When aluminum thiophosphate in I222 (at 600 K) is calculated with r2SCAN+rVV10, the median free path of the heat carriers is 8.9 nm, the median group velocity of heat-carrying phonons is 5.0 km s⁻¹ and the median lifetime of heat-carrying phonons is 1.6 ps.
When GaB$_{3}$N$_{4}$ in Pm is calculated with HSE06 hybrid DFT (remark: without LO-TO splitting), the highest Γ-point phonon frequency is 1266 1/cm.
We ran rigid-ion Morse (force field) on brookite titanium dioxide (+0.75% uniaxial strain along [100]) and found that its V/N is 10.8 Å^3/atom. In the lab, unstrained TiO2 (Pbca) shows a volume of 10.72 Å³/atom (diffraction).
When La$_{8}$Ru$_{3}$Ir in Cm is calculated with r2SCAN meta-GGA, the mean La Bader volume is 35.7 Å3, the mean Ru Bader volume is 34.7 Å3 and the mean Ir Bader volume is 37.5 Å3.